DFT results

MgNb2Co3Bi3 [Cc, #9] by DFT-r2SCAN → elastic modulus c44 74.9 GPa, elastic modulus c55 75.1 GPa, elastic modulus c66 66.7 GPa, elastic modulus c15 -13.2 GPa, elastic modulus c25 13.2 GPa, elastic modulus c35 -1.2 GPa
C10H10FeN4O10 [P-1, #2], P = 3 GPa by B3LYP → calculated energy gap 2.47 eV
GaSc2N3 [Cmcm, #63], Cmcm-type order, 67% pairs of dissimilar atoms by DFT-r2SCAN → calculated density 4.400 g/cm³, mean NN distance 2.040 Å, a-axis lattice constant 3.565 Å, lattice parameter b 18.92 Å, cell parameter along the c axis 4.513 Å
Ag5ScF8 [C2, #5], electron carriers by r2SCAN with spin–orbit coupling → S at carrier concentration 1e+18 cm⁻³ and T = 600 K -503 μV/K, S at carrier concentration 1e+19 cm⁻³ and T = 600 K -308 μV/K, S at carrier concentration 1e+20 cm⁻³ and T = 600 K -131 μV/K
Rb2Ag2ThSe4 [C2/m, #12] by r2SCAN+rVV10 → mean Bader basin volume V_Bader of Rb 28.0 Å^3, mean Bader basin volume V_Bader of Ag 20.5 Å^3, mean Bader basin volume V_Bader of Th 21.8 Å^3, mean Bader basin volume V_Bader of Se 34.6 Å^3
SrMgCo(PO4)2 [P-1, #2] by r2SCAN+U → E above hull 9 meV atom⁻¹, calculated density 3.91 g/cm³
MnPtTe4 [C2/m, #12] by r2SCAN+rVV10 (remark: metallic, and in good metals electrons carry most of the heat) → bulk/shear modulus ratio 1.90, speed of longitudinal sound waves 3.11 km/s, shear wave velocity 1.73 km/s, mean acoustic wave velocity 1.93 km/s, Debye characteristic temperature 194 K, minimum phonon thermal conductivity 0.42 W/m-K
Cu3Cr4Te8 [Imm2] by DFT-r2SCAN → absolute value of the spin moment μS at the Cr site (SOC included) 3.15 μB, spin contribution to the total magnetic moment with SOC 11.72 μB per formula unit
La2IrPdAs2O2 [P-4m2, #115] by DFT-r2SCAN → number of electrons in occupied 5d states per La atom 1.3, La 5d-band center vs. EF (occupied states) -4.40 eV, number of electrons in occupied 4f states per La atom 0.2, La 4f-band center vs. EF (occupied states) -3.56 eV, number of electrons in occupied 5d states per Ir atom 7.9, Ir 5d-band center vs. EF (occupied states) -3.31 eV
Np2Rh2In [P4/mbm, #127] by DFT-r2SCAN → density of states at the Fermi level 0.76 per eV per atom
Tl2Sn2S5 [C2/c, #15] by r2SCAN+rVV10 → shear elastic modulus 15 GPa, elastic modulus 40 GPa
Ca3Ti2O7 [I4/mmm, #139] by DFT-r2SCAN → calculated energy gap 2.30 eV; vs experiment: Ca3Ti2O7 (Cmc21): band gap = 3.94 eV (single crystal, 300 K, optical absorption)
CaS3O10 [P2_1/c, #14], carbon-for-oxygen substitution, Wyckoff 4e, x = 0.18, y = 0.65, z = 0.35 by DFT-HSE06 → (2+/+) defect level above the top of the valence band 1.17 eV, (2+/+) defect level below the bottom of the conduction band 6.11 eV, (+/0) defect level above the top of the valence band 2.65 eV, (+/0) defect level below the bottom of the conduction band 4.63 eV
Cu2HgSiSeTe3 [Cm, #8], uniaxial [100] strain of -2.4% by HLE17 → calculated smallest direct gap 0.479 eV
SrLaCuO4 [I4mm, #107] by DFT-r2SCAN → nearest-neighbour Cu–O distance 1.92 Å, nearest-neighbour La–O distance 2.37 Å, nearest-neighbour Sr–O distance 2.46 Å
YNi4Pt [F-43m, #216] by DFT-r2SCAN → mean Bader basin volume V_Bader of Y 12.7 Å^3, mean Bader basin volume V_Bader of Ni 12.1 Å^3, mean Bader basin volume V_Bader of Pt 20.3 Å^3
ordered Mg0.75Cd0.25O [Cmmm, #65] by DFT-r2SCAN → calculated density 5.02 g/cm³, energy above the convex hull of competing phases 80 meV atom⁻¹, cohesive energy of the solid 4.66 eV atom⁻¹
Cs5SnSbP2 [Pnma, #62], temperature: 300 by r2SCAN+rVV10 → lattice contribution to the c-axis thermal conductivity at room temperature from Boltzmann transport theory at the r2SCAN level 0.25 W/m-K
Nb2VB6 [P6/mmm, #191] by DFT-r2SCAN → abs(CQ) for V 1.75 MHz, maximum vanadium nuclear quadrupole resonance (NQR) frequency 0.374 MHz
SrCaTeSe [R3m, #160], valence-band holes by r2SCAN with spin–orbit coupling → peak relaxation-time-normalized power factor at room temperature with S at least 100 μV K⁻¹ in absolute value 2.7 ×10¹⁰ W/(m K² s), peak relaxation-time-normalized power factor at 600 K with S at least 100 μV K⁻¹ in absolute value 12 ×10¹⁰ W/(m K² s)
MnV2TeO7 [P-1, #2] by DFT-r2SCAN → formation energy from the elements -2.14 eV atom⁻¹
CsSn [P-43n] by DFT-r2SCAN → mean Bader basin volume V_Bader of Cs 45.9 Å^3, mean Bader basin volume V_Bader of Sn 52.0 Å^3
Mg4SnSe5 [Immm, #71] by PBEsol+D3(BJ) → electron band mass 0.30 m₀
F-43m AlP(110) on P-3m1 Ho2O2Se(01-11) by r2SCAN+rVV10 with HSE06 band edges (remark: 4f levels left out) → valence band lineup (AlP measured from Ho2O2Se) 0.549 eV, conduction band lineup (AlP measured from Ho2O2Se) -0.149 eV
HfGe4SiN8 [R3m, #160], carbon-for-nitrogen substitution (next to 1 Si), 1/32 substitution by DFT-HSE06 (remark: doubtful: it includes the strain energy of another functional's geometry) → energy of substitution 3.33 eV
HgF [Fm-3m] by rev-vdW-DF2 → calculated energy gap 0.00 eV
Fm-3m SrO(100) on Fm-3m TbN(100) by r2SCAN+rVV10 → interfacial work of separation 1.84 J/m², shortest interatomic distance across the interface 2.48 Å, interface dipole -2.18 eV
calcium metavanadate [C2/m, #12] by DFT-r2SCAN → elastic modulus c46 19.9 GPa
V2Au [P-1] by SevenNet-l3i5 (machine-learned potential) → mean atomic volume 14.9 Å³ per atom
TbErCl6 [C2, #5] by r2SCAN+rVV10 → formation energy from the elements -2.68 eV atom⁻¹
C11H13BrN2O2 [P2_1, #4] by r2SCAN+rVV10 → number of electrons in occupied 2p states per C atom 2.7, centroid of the occupied C 2p PDOS (E_VBM = 0) -5.17 eV, number of electrons in occupied 1s states per H atom 0.6, centroid of the occupied H 1s PDOS (E_VBM = 0) -6.59 eV, number of electrons in occupied 2p states per O atom 4.6, centroid of the occupied O 2p PDOS (E_VBM = 0) -4.93 eV
Sr2Pt2Ge [C2/c] by DFT-r2SCAN → abs(CQ) for Ge 9.31 MHz, maximum germanium nuclear quadrupole resonance (NQR) frequency 1.52 MHz